Yb has a first ionisation energy of 6.25 eV.

The element Am has a first ionisation energy of 5.97 eV.

The first ionisation energy of Es is 6.37 eV.

The first ionisation energy of F is 17.42 eV.